DFT results

Sr$_{6}$S$_{5}$ in No. 12 by r2SCAN+rVV10 => energy above hull 41 meV/atom, cohesive energy 4.68 eV/atom, density 3.49 g/cm³
Cu$_{2}$ZrIn in No. 194 by DFT-r2SCAN => unscreened plasma energy of free electrons 3.54 eV, least unscreened plasma energy over polarisations 3.35 eV, lowest plasmon 13.55 eV, sunlight absorbed by an opaque piece 49 %, daylight through a 10 nm film 21 %, width of hyperbolic range 0.00 eV
iron(III) tantalate (FeTaO$_{4}$) in No. 60 by r2SCAN+U => mean Bader charge (Fe) 1.99 e, mean Bader charge (Ta) 3.03 e, mean Bader charge (O) -1.25 e
hafnium titanate (HfTiO$_{4}$) in No. 1 by DFT-r2SCAN => hydrostatic bulk modulus 175 GPa [experimental value: HfTiO4 (columbite-type (alpha-PbO2), disordered cations, Pbcn): bulk modulus 147 GPa (ceramic, 300 K, high-pressure x-ray diffraction)]
MgMn2V2O8 in Amm2 by r2SCAN+U => energy above hull 67 meV/atom, density 3.74 g/cm³
CrRu4Ga3 in I4/mmm by DFT-r2SCAN => interband ε2 (0.5 eV) 52, interband ε2 (0.75 eV) 33, interband ε2 (1 eV) 23, interband ε2 (1.25 eV) 20, interband ε2 (1.5 eV) 22, interband ε2 (2 eV) 20
Fe$_{3}$Ni$_{5}$ in No. 65 by DFT-r2SCAN => reflectance (450 nm) 62 %, reflectance (550 nm) 64 %, reflectance (633 nm) 64 %, reflectance (650 nm) 64 %
a-CoHfB (atomic ratio Co:Hf:B = 66:16:18) by DFT-r2SCAN (remark: a learned potential made the glass) => harmonic heat capacity (500 K) 0.341 J/(g K), harmonic heat capacity (600 K) 0.346 J/(g K)
Sr$_{12}$Fe$_{8}$O$_{27}$ in No. 2 by r2SCAN+U => magnetic moment 0.72 μB/atom
InGaPSb in No. 17 by PET-OMAD-S (machine-learned potential) (remark: without LO-TO splitting) => highest zone-center phonon 300 cm-1
SrY2Se4 in Cmcm by r2SCAN+rVV10 => energy above hull 13 meV/atom, cohesive energy 5.33 eV/atom, density 4.99 g/cm³ [experimental value: SrY2Se4 (CaFe2O4 type, Pnma): density 5 g/cm³ (X-ray density)]
HfZn$_{2}$ in No. 194 by DFT-r2SCAN => states at the Fermi level 0.22 per eV per atom
LaCu$_{5}$Si$_{3}$ in No. 63 by DFT-r2SCAN => field gradient Vzz (La) 1.92 ×10²¹ V/m², field gradient's asymmetry (La) 0.16, quadrupole coupling size (La) 9.56 MHz, highest NQR line (La) 2.04 MHz
magnesium molybdate (MgMoO$_{4}$) in No. 33 by r2SCAN+U => calculated least direct gap 4.36 eV [experimental value: MgMoO4 (C2/m): band gap 4.97 eV (single crystal, optical absorption edge)]
Y3Au2Zn9 in Immm by DFT-r2SCAN => shear modulus 42.8 GPa, Young's modulus 111 GPa, Poisson ratio 0.30, density 8.33 g/cm³, hydrostatic bulk modulus 93.7 GPa, universal anisotropy index 0.41
La$_{3}$YSc$_{3}$AlO$_{12}$ in No. 1 by DFT-r2SCAN => formation energy -3.76 eV/atom
RbK2MnCl6 in P21/c by r2SCAN+U+rVV10 => formation energy -1.85 eV/atom
Sr$_{6}$Ag$_{2}$Ga in No. 69 by DFT-r2SCAN => volume 37.7 Å³/atom
hexagonal nickel nitride by DFT-r2SCAN => mean linear thermal expansion (100 K) 5.0 ppm/K, mean linear thermal expansion (200 K) 8.3 ppm/K, mean linear thermal expansion (300 K) 9.7 ppm/K, mean linear thermal expansion (400 K) 10.5 ppm/K, mean linear thermal expansion (500 K) 10.9 ppm/K, mean linear thermal expansion (700 K) 11.3 ppm/K [experimental value: Ni3N (hexagonal, P6322): linear thermal expansion coefficient 13 10⁻⁶/K]
La$_{2}$Pd$_{4}$SnGe$_{3}$ in No. 115 by DFT-r2SCAN => electrons per atom (filled shells, Ge 4p) 2.8, band centre from the Fermi level (filled shells, Ge 4p) -3.05 eV
MgHg$_{3}$S$_{4}$ in No. 12, on the lattice of MgHg3Se4 by evGW0@r2SCAN => calculated smallest direct gap 2.070 eV
Al$_{7}$C$_{3}$N$_{3}$ in No. 186 by DFT-r2SCAN => formation energy -0.80 eV/atom
BaSrZnAs$_{2}$ in No. 36 by r2SCAN+rVV10 => energy above hull 0.0 meV/atom, cohesive energy 3.56 eV/atom, density 5.15 g/cm³
melt-quenched amorphous Al–Ti–Si–O (23.9 at.% Al, 7.5 at.% Ti, 6 at.% Si and 62.7 at.% O) by DFT-r2SCAN (remark: a learned potential made the glass) => static dielectric constant 10.284
Sn$_{3}$S$_{4}$ in No. 12, hole-type charge carriers by r2SCAN + SOC (remark: The undoped crystal's own electrons and holes change the coefficient by 10 μV/K or more up to 10¹⁸ per cm³ at 600 K and up to 10¹⁹ at 900 K, and the second set's often at heavier doping and lower temperature too. Those values, of which some even have their sign reversed, hang on the gap, and on giving electrons and holes the same relaxation time. r2SCAN usually makes a gap too narrow. HSE06 gives these bands a gap of 0.73 eV) => Seebeck coefficient at 900 K (doping 1e+18 per cm³) -74 μV/K, Seebeck coefficient at 900 K (doping 1e+19 per cm³) 280 μV/K, Seebeck coefficient at 900 K (doping 1e+20 per cm³) 250 μV/K, Seebeck coefficient at 900 K (doping 1e+21 per cm³) 126 μV/K
Ca$_{2}$MgPt$_{2}$ in No. 71 by DFT-r2SCAN => quadrupole coupling size (Mg) 14.0 MHz, highest NQR line (Mg) 3.85 MHz
infinite-layer LaNiO$_{2}$, La_Ni–Ni_La double antisite, charge: 0 by r2SCAN+U (remark: ends as another defect, in which an exchanged atom lies far from the site that it was given) => energy to exchange two nearby atoms 2.83 eV
beta-Si3N4 in P63/m, O on N's site next to P on Si's site by DFT-HSE06 => binding energy (positive if they attract) (Fermi level at the valence band's top) -1.29 eV, binding energy (positive if they attract) (Fermi level at mid-gap) 0.88 eV
Ge$_{2}$VO$_{6}$ in No. 15 by r2SCAN+U => other spins edge below the valence band top 1.59 eV, other spins edge above the conduction band bottom 0.74 eV
SrMg$_{2}$As$_{2}$ in No. 164, vacancy on the Mg sublattice (VMg), in the growth that favours it most by r2SCAN+rVV10 with HSE06 band edges => formation energy with Fermi level at valence band top (charge -1) 2.68 eV, formation energy with Fermi level at valence band top (charge -2) 3.22 eV
InAl$_{2}$Ge$_{2}$ in No. 164 by DFT-r2SCAN => reflectance (450 nm) 62 %, reflectance (550 nm) 63 %, reflectance (633 nm) 60 %, reflectance (650 nm) 58 %
KNaZrCl$_{6}$ in No. 163 by DFT-HSE06 => calculated band gap 5.15 eV